Simulation summary

## Nb3Mn2Fe (P4/mmm, #123)
r2SCAN results
plasma frequency: 4.13 eV
Fermi-surface rms average of vF: 3.81 ×10⁵ m/s
ρλ: 13.3 ×10⁻¹⁶ Ω m²
minimum plasma energy ħω_p: 3.93 eV
plasma frequency along the direction where it is highest: 4.22 eV
resistivity scaling figure of merit ρλ for the best axis: 13.0 ×10⁻¹⁶ Ω m²

## KHoBeF6 (P21/m, #11)
r2SCAN shifted to the HSE06 gap results
n(0): 1.44
high-frequency dielectric constant ε∞: 2.09
real refractive index (589 nm): 1.45
static electronic birefringence: 0.013
Δn(589 nm): 0.013
Abbe coefficient: 120

## Ta2MoB6 (P6/mmm)
r2SCAN results
Ta 5d partial density of states at the Fermi level per eV per Ta atom: 0.49
Mo 4d partial density of states at the Fermi level per eV per Mo atom: 1.11
B 2p partial density of states at the Fermi level per eV per B atom: 0.10

## MgCdSi2S6 (R3)
PBEsol results
me*: 0.48 m0

## TaPt2 (Immm, #71)
r2SCAN results
cell volume per atom: 15.8 Å³ per atom
measured: TaPt2 (Cmcm): volume = 15.90 Å³/atom (diffraction)

## Cu3AsSe3S (Cm, #8)
r2SCAN results
mean phonon frequency: 155 cm⁻¹
Debye characteristic temperature from the first moment of the phonon spectrum: 297 K
largest frequency gap in the phonon band structure: 33 cm⁻¹
zero-point energy: 28.8 meV/atom
specific isochoric heat capacity cv at T = 298 K: 0.353 kJ/(kg K)

## CaRuCoSi2 (I-4m2, #119), Pt at the Co position (Pt_Co), 1-in-5 replacement
HISS results
DOS within ~0.4 eV of EF: 0.317 states/eV per atom

## film of rock-salt NbN(100) on Cu2CdSiS4(010)
r2SCAN+rVV10 results
remark: this method failed a lab check: work of separation
separation work: 0.74 J m⁻²